{"formula": "yttrium iron germanide (YFe₂Ge₂)", "sg": "I4/mmm, no. 139", "xc": "DFT-HSE06", "remark": "doubtful: it relaxed to a cell whose proportions differ from the given one's by over 8%", "volume per atom [Å3/atom]": 17}
{"formula": "Hf₃Pt₃Zn₂ intermetallic", "sg": "P6₃/mcm, no. 193", "xc": "DFT-r2SCAN", "volume per atom [Å3/atom]": 17}
{"formula": "NpAl₄ intermetallic", "sg": "Imma, no. 74", "xc": "DFT-r2SCAN", "volume per atom [Å3/atom]": 19}
{"formula": "SiO₂", "sg": "P6₃22, no. 182", "case": "uniaxially strained by -1.6% along [112̄0]", "lab value": "unstrained SiO2 (P3221): volume = 12.55 Å³/atom (diffraction)", "xc": "DFT-HSE06", "volume per atom [Å3/atom]": 16}
{"formula": "strontium iridium tin antimonide (Sr₂Ir₄Sn₃Sb)", "sg": "P4̄m2, no. 115", "xc": "DFT-r2SCAN", "volume per atom [Å3/atom]": 22}
{"formula": "vanadium chromium boride (VCrB₂)", "sg": "Amm2, no. 38", "case": "at a pressure of 2.5 GPa", "xc": "PET-MAD-S 1.6 (machine-learned potential)", "volume per atom [Å3/atom]": 8}
{"formula": "rubidium uranium zirconium selenide (Rb₃U₂ZrSe₆)", "sg": "C2/m, no. 12", "xc": "r2SCAN+rVV10", "volume per atom [Å3/atom]": 30}
{"formula": "lanthanum gold oxide (LaAu₃O₆)", "sg": "Pmmn, no. 59", "xc": "DFT-r2SCAN", "volume per atom [Å3/atom]": 15}
{"formula": "copper magnesium gold oxide (CuMgAuO₄)", "sg": "Imma, no. 74", "xc": "r2SCAN+U", "volume per atom [Å3/atom]": 13}
{"formula": "SbOF₃", "sg": "P2₁2₁2₁, no. 19", "xc": "DFT-r2SCAN", "volume per atom [Å3/atom]": 13}
{"formula": "nickel hafnium oxide (Ni₂HfO₄)", "sg": "P1, no. 1", "xc": "r2SCAN+U", "volume per atom [Å3/atom]": 11}
{"formula": "LuAlNb2O8", "sg": "Cm", "xc": "MACE-MPA-0 (machine-learned potential)", "volume per atom [Å3/atom]": 14}
{"formula": "C₁₀H₇Br₅O₂", "sg": "Cc, no. 9", "lab value": "volume = 14.30 Å³/atom (90 K, diffraction)", "xc": "r2SCAN+rVV10", "volume per atom [Å3/atom]": 14}
{"formula": "MnAlₓMg₁₋ₓGe (x = 0.5)", "sg": "P4/nmm, no. 129", "case": "random mixed crystal", "xc": "DFT-r2SCAN", "volume per atom [Å3/atom]": 17}
{"formula": "(FeₓTi₁₋ₓ)₂O₃ (x = 0.25)", "sg": "R3̄c, no. 167", "case": "random mixed crystal", "xc": "r2SCAN+U", "volume per atom [Å3/atom]": 11}
{"formula": "copper sulfide (Cu₂S)", "sg": "Cmcm, no. 63", "lab value": "Cu2S (P43212): volume = 15.02 Å³/atom (diffraction)", "xc": "DFT-PBEsol", "volume per atom [Å3/atom]": 16}
{"formula": "RbAgTe", "sg": "P-6m2", "xc": "PET-MAD-S 1.6 (machine-learned potential)", "volume per atom [Å3/atom]": 35}
{"formula": "LaCoNi4", "sg": "Cmmm", "xc": "DFT-r2SCAN", "volume per atom [Å3/atom]": 14}
{"formula": "SiSe", "sg": "Cmc2₁, no. 36", "xc": "r2SCAN+rVV10", "volume per atom [Å3/atom]": 24}
{"formula": "nickel chromium oxide (Ni₇CrO₁₆)", "sg": "P3̄m1, no. 164", "xc": "r2SCAN+U+rVV10", "volume per atom [Å3/atom]": 10}
{"formula": "NdRh4B4", "sg": "P42/nmc", "xc": "DFT-r2SCAN", "volume per atom [Å3/atom]": 12}
{"formula": "C₄H₁₂Cu₃Mo₂N₂O₁₀", "sg": "P1̄, no. 2", "lab value": "volume = 9.09 Å³/atom (150 K, diffraction)", "xc": "r2SCAN+U+rVV10", "volume per atom [Å3/atom]": 9}
{"formula": "U2Cr2C3", "sg": "C2/m", "xc": "DFT-PBEsol", "volume per atom [Å3/atom]": 12}
{"formula": "CS2", "sg": "Pnma", "case": "at 1 GPa", "xc": "rVV10", "volume per atom [Å3/atom]": 23}